Simulation summary

crystal & space group & system & observed & theory & remark & result \\
\hline
NaYVWO6 & P2_1 & - & - & r2SCAN+U & - & E_f -2.7 eV atom⁻¹ \\
C16H11Cl4CsO6 & P-1 & - & - & HSE06 & - & calculated band gap energy E_g of the free-standing monolayer 4.52 eV \\
C14H8O3 & P21212 & - & - & r2SCAN+rVV10 & - & conduction-band density-of-states effective mass 6.1 m0; effective density of states in the conduction band at 300 K 3.7e+20 cm⁻³; splitting between the lowest and second-lowest conduction bands 0.00 eV; effective hole mass 10 m0; m_dh* 10 m0; effective density of states in the valence band at 300 K 8.1e+20 cm⁻³ \\
CaLa2Ni2 & P4/mbm & - & - & r2SCAN & - & reflectance at 450 nm 52 %; reflectance at 550 nm 61 %; reflectance at 633 nm 58 %; reflectance at 650 nm 58 % \\
ordered ZnS0.625Se0.25Te0.125 & P3m1 & (0001)-plane biaxial strain: +1.5% & - & LAK & - & calculated minimum vertical band gap 1.036 eV \\
ordered InAs0.75P0.25 & Pmm2 & arsenic-site vacancy, 1c site (0.5, 0, 0.25) & - & r2SCAN+rVV10 with HSE06 band edges & - & (+3/+1) level relative to the valence band maximum 0.01 eV; (+3/+1) level's depth below the conduction band minimum 0.62 eV; (+1/−1) level relative to the valence band maximum 0.51 eV; (+1/−1) level's depth below the conduction band minimum 0.12 eV \\
CdTe(110) on BaSrTi2O6(100) [perovskite (110)] & - & - & - & r2SCAN+rVV10 with HSE06 band edges & - & VBO (CdTe − BaSrTi2O6) 2.32 eV; CBO (CdTe − BaSrTi2O6) 0.30 eV \\
MoCu3S4 & Imm2 & - & - & SevenNet-0 (machine-learned potential) & - & mean atomic volume 20 Å3/atom \\
Nb2PdSe2S4 & C2/m & - & - & r2SCAN+rVV10 & - & G 24.3 GPa; elastic modulus 62.0 GPa; Poisson's ratio σ 0.28; ρ_calc 5.26 g/cc; bulk modulus under hydrostatic loading 35.4 GPa; universal anisotropy index (5G_V/G_R + K_V/K_R − 6) 4.7 \\
Sr3SnI2 & Immm & - & - & r2SCAN & - & G 13 GPa; elastic modulus 32 GPa \\
Sr3Hg2Sb4 & C2/m & - & - & r2SCAN+rVV10 & - & lightness (L*) 74; a* coordinate in CIELAB color space 0.00; CIELAB b* 0.00; colour coordinate C* (CIELAB) 0.00 \\
ordered MgS0.5Te0.5 & P3m1 & - & - & PET-OMat-S (machine-learned potential) & - & lowest Γ-point phonon frequency excluding acoustic modes (imaginary reported as negative) 31.16 cm⁻¹ \\
Ac2PaPuN6 & P2_1/c & - & - & r2SCAN shifted to the HSE06 gap & - & static index of refraction (electronic only) 3.08; electronic dielectric constant 9.47; real part of the complex refractive index at 589 nm 3.63; long-wavelength birefringence 0.036; optical birefringence at 589 nm 0.061; absorption threshold for vertical transitions at α = 1 μm⁻¹ 2.20 eV \\
ordered Zr0.8Ti0.2S & C2/m & - & - & r2SCAN & - & calculated band gap 0.0 eV \\
I41md TaP(103) on Pmn21 Ag3AsS4(010), fit 2 & - & - & - & r2SCAN+rVV10 & - & minimum distance across the interface d_min 2.15 Å; dipole potential step across the interface -0.514 eV \\
V2WSiGe5 & P1 & -1.2% uniaxial strain along [010] & - & PBEsol & - & near-Fermi-level density of states (DOS, window half-width ≈ 0.2 eV) 0.500 states/eV per atom; energy difference ΔE with respect to the unstrained lattice 1.931 meV atom⁻¹; longitudinal stress in uniaxial tension (+) or compression (−) -3.542 GPa \\
CrFeP & Pnma & - & - & r2SCAN & - & site-averaged Cr spin moment (incl. induced contributions) 2.75 μB; site-averaged Fe spin moment (incl. induced contributions) 0.27 μB \\
Mg2SiO4 & Cmc21 & - & Mg2SiO4 (Pnma): volume 10.37 Å³/atom (295 K, diffraction) & r2SCAN & - & mean atomic volume 9 Å3/atom \\
Pb on GaP(110) & - & - & - & r2SCAN & - & specific interfacial energy 0.76 J/m2 \\
Li16Nb2ON8 & R-3 & - & - & r2SCAN & - & ab-plane hole mass 7.4 m0; m*_h,∥c 2.5 m0 \\
Ag4InGa3 & Imm2 & - & - & r2SCAN & - & 4d-projected local density of states at the Fermi level per eV per silver atom 0.056; 5s-projected local density of states at the Fermi level per eV per indium atom 0.10; 5p-projected local density of states at the Fermi level per eV per indium atom 0.34; 4s-projected local density of states at the Fermi level per eV per gallium atom 0.10; 4p-projected local density of states at the Fermi level per eV per gallium atom 0.43 \\
MnAl2 & P4/nmm & - & - & r2SCAN & - & total magnetic moment per atom 0.0 Bohr magnetons per atom \\
BaB2Se6 & Cmce & neutral boron-site vacancy, μ_B at the B-rich limit & - & r2SCAN & - & unrelaxed defect formation energy 2.95 eV; change in total magnetic moment 1 μB \\
Na3TlF7 & Cm & - & - & HSE06 & - & largest absolute integrated magnetization in any F atomic sphere 0.28 μB \\
Hf2VSnSe8 & P2/m & two-dimensional (2D) nanosheet, number of layers: 1 & - & rVV10 & not the ground state & cleaving energy 0.4 J/m2 \\
ZrTi5Ni6 & Cmmm & - & - & r2SCAN & - & Zr 4d orbital occupancy per atom 3.2; occupied Zr 4d band center relative to the Fermi level -2.32 eV; Ti 3d orbital occupancy per atom 2.9; occupied Ti 3d band center relative to the Fermi level -2.23 eV; Ni 3d orbital occupancy per atom 8.8; occupied Ni 3d band center relative to the Fermi level -2.46 eV \\
YHf2N3 & P-3m1 & - & - & r2SCAN+SOC & - & mean atomic volume 12 Å3/atom \\
K3Pu(BO3)2 & C2/m & - & - & r2SCAN & - & m(Pu) 4.44 μB \\
Na2Ba2UO2S4 & P-1 & F on O's site & - & r2SCAN with HSE06 band edges & - & 0–0 transition energy for electron capture starting from charge state +1 1.66 eV; structural relaxation energy after a defect of charge +1 captures an electron 0.58 eV; avg. phonon energy (e⁻ capture at q = +1) 46 meV; lower bound on the electron–phonon coupling strength (Huang–Rhys S) for electron capture at defect charge +1 12.7; classical ΔE_b for nonradiative electron capture at charge +1 0.50 eV; emission maximum assuming radiative electron capture by a center of charge +1 1.08 eV \\
Ce3CmV4O16 & C222 & - & - & r2SCAN+U & - & conduction-band density-of-states effective mass 0.64 m0; effective density of states in the conduction band at 300 K 1.3e+19 cm⁻³; energy offset of the next same-spin conduction band 0.31 eV; exchange splitting between the conduction band minima of the two spin channels 0.18 eV; effective hole mass 13 m0; m_dh* 8.6 m0 \\
MgRhGa2 & Cmcm & - & - & r2SCAN & - & interband imaginary permittivity ε″ at 3 eV 15; interband imaginary permittivity ε″ at 5 eV 9.9 \\
CaLa2S4 & I-42d & - & - & r2SCAN & - & mean atomic volume 24 Å3/atom \\